DFT results

With DFT (r2SCAN), we obtain for CsYW2O8 (P-3m1) an E$_f$ of -2.74 eV per atom. With MS1, we obtain for ordered Sn$_2$NTe$_{0.5}$Se$_{0.5}$ (P-6m2, No. 187) an atomic volume of 20.5 Å³/atom. Calculations on SrMoON$_2$ (Pmc2$_1$, No. 26) with DFT (r2SCAN) yield a hole effective mass along a of 1.2 mₑ, a m$_h$* along c of 1.3 mₑ and a hole effective mass along [010] of 1.3 mₑ. Calculations on ordered Cd$_{0.2}$Hg$_{0.4}$Zn$_{0.4}$Se (I-4m2, No. 119) with GW (G₀W₀@r²SCAN) yield a calculated E$_g$^dir of 0.829 eV. With r²SCAN + spin-orbit coupling, we obtain for n-type carriers in NaLuS$_2$ (R-3m, No. 166) a thermopower at 900 K for a doping level of 1e+18 cm⁻³ of -681 μV/K, a thermopower at 900 K for a doping level of 1e+19 cm⁻³ of -483 μV/K, a thermopower at 900 K for a doping level of 1e+20 cm⁻³ of -288 μV/K and a thermopower at 900 K for a doping level of 1e+21 cm⁻³ of -120 μV/K. With r²SCAN+U, we obtain for Li3WF7 (R3m) an E$_f$ of -2.94 eV per atom. With hybrid DFT (HSE06), we obtain for baddeleyite-type TiO$_2$ an atomic volume of 9.6 Å³/atom. Measurements on TiO2 (P21/c) find a volume of 8.68 Å³/atom (diffraction). With rVV10, we obtain for ZrSnS$_3$Te (P3m1, No. 156) (remark: without LO-TO splitting) a highest-frequency Γ mode without LO–TO splitting of 312 1/cm. With DFT (r2SCAN), we obtain for Ir$_2$BC$_3$ (Fmm2, No. 42) (remark: doubtful: the cell isn't fully relaxed) an E$_f$ of 0.31 eV per atom. Calculations on CaIrGaSn (Amm2, No. 38) with DFT (r2SCAN) yield a tin 5s occupation number per atom of 1.4, a Sn 5s-band center vs. E$_F$ (occupied states) of -7.68 eV, a tin 5p occupation number per atom of 2.9 and a Sn 5p-band center vs. E$_F$ (occupied states) of -3.22 eV. With DFT (r2SCAN), we obtain for PdAu$_4$In$_2$ (Cmmm, No. 65) a N(E$_F$) including spin-orbit coupling of 0.37 per eV per atom. With DFT (r2SCAN), we obtain for Co$_{77}$P$_{23}$ metallic glass (at.%) (remark: a learned potential made the glass) a phonon heat capacity C$_v$(100 K) in the harmonic approximation of 0.235 kJ/(kg K), a phonon heat capacity C$_v$(150 K) in the harmonic approximation of 0.326 kJ/(kg K), a phonon heat capacity C$_v$(200 K) in the harmonic approximation of 0.377 kJ/(kg K), a phonon heat capacity C$_v$(250 K) in the harmonic approximation of 0.407 kJ/(kg K), a phonon heat capacity C$_v$(300 K) in the harmonic approximation of 0.426 kJ/(kg K) and a phonon heat capacity C$_v$(400 K) in the harmonic approximation of 0.446 kJ/(kg K). Calculations on Co$_7$Rh (Fm-3m, No. 225) with DFT (r2SCAN) yield a compression modulus of 205 GPa. Calculations on BaMgAg$_2$V$_2$O$_8$ (P-3, No. 147) (under uniaxial strain of +2.25% in the [1-100] direction) with hybrid DFT (HSE06) (remark: without LO-TO splitting) yield a highest-frequency Γ mode without LO–TO splitting of 912 1/cm. Calculations on CuMnIO6 (P42nm) with r²SCAN shifted to the HSE06 gap yield a refractive index perpendicular to the c axis at 589 nm of 4.27 and a c-axis refractive index at 589 nm of 3.86. Calculations on the CaCo$_2$F$_6$ (11-20) surface (P-31m, No. 162) (outermost layer 2 F, subsurface F) with r²SCAN+U yield a γ$_{surf}$ of 0.70 J/m^2. Calculations on CsReO4 (I41/a) with r²SCANh yield a magnetic moment per atom of 0.00 μ_B/atom. Calculations on Y$_2$Pd$_2$Pt$_4$B (I4/mmm, No. 139) with DFT (r2SCAN) yield an E$_f$ of -1.02 eV per atom. With DFT (r2SCAN), we obtain for Pd$_4$Au$_5$ (Immm, No. 71) an interband contribution to ε$_2$ at 3 eV of 10 and an interband contribution to ε$_2$ at 5 eV of 5.0. Calculations on Sr2Ni3AgSb4 (P-4m2) with DFT (r2SCAN) yield a plasma energy ħω_p of 3.78 eV, an rms band velocity at the Fermi level of 5.27 ×10⁵ m/s, a ρ$_0$ × λ of 19.2 ×10⁻¹⁶ Ω m², a lowest Drude plasma frequency of 3.21 eV, a ħω_p (max) of 4.04 eV and a resistivity scaling figure of merit ρλ for the best axis of 16.7 ×10⁻¹⁶ Ω m². With DFT (r2SCAN), we obtain for Tl (P6$_3$/mmc, No. 194) (remark: metallic, and in good metals electrons carry most of the heat) a ratio of bulk modulus to shear modulus of 5.73, a longitudinal wave velocity of 1.87 km s⁻¹, a transverse sound velocity of 0.70 km s⁻¹, a v$_m$ of 0.80 km s⁻¹, a Debye temperature of 76 K and an amorphous limit of the lattice thermal conductivity of 0.19 W m-1 K-1. Experimentally, it has a longitudinal speed of sound of 1630 m/s (hcp), a transverse speed of sound of 480 m/s and a Debye temperature of 94 K (hcp, calorimetric). Calculations on RbCuC$_2$ (P4$_2$/mmc, No. 131) with DFT (r2SCAN) yield a Cu quadrupolar coupling magnitude of 100 MHz, a highest pure quadrupole resonance frequency of copper of 50.2 MHz, a carbon electric field gradient (V$_{zz}$) of -5.20 ×10²¹ V/m² and an EFG asymmetry (C) of 0.02. Calculations on TiAuIn (F-43m, No. 216) with DFT (r2SCAN) yield an E_above_hull of 4 meV per atom, an atomization energy per atom of 3.89 eV per atom, a crystal density of 9.60 g/cm^3 and a formation energy per atom including spin-orbit coupling of -0.425 eV per atom. With r²SCAN + spin-orbit coupling, we obtain for C$_8$H$_5$N$_4$NaO$_4$ (P-1, No. 2) (remark: The holes are so heavy that they may hop rather than move in bands, which the calculation assumes) a relaxation-time-normalized electrical conductivity of the undoped crystal at 900 K of 6.8e-05 ×10¹⁸ per Ω m s.